Crystal	Space group	Functional	Elastic constant C44 [GPa]	Poisson's ratio νH in the Hill approximation	Polycrystalline longitudinal sound velocity [km/s]	Isotropic aggregate VS [km/s]	ΘD (elastic) [K]	experimental value
ordered CoGe0.25Si0.75	R3	PET-OMAD-S (machine-learned potential)	107.0	0.283	6.921	3.808	570.3	-
zircon-type lutetium orthophosphate	-	GGA-PBEsol	81.58	0.301	6.234	3.325	490.7	C44 84.6 GPa (Brillouin scattering), Poisson's ratio 0.31 (Hill average of elastic constants measured by Brillouin scattering), longitudinal speed of sound 6.396 km/s (single crystal, Hill average of earlier measured single-crystal elastic constants), transverse speed of sound 3.351 km/s (single crystal, Hill average of earlier measured single-crystal elastic constants), Debye temperature 495.1 K (single crystal, from elastic constants)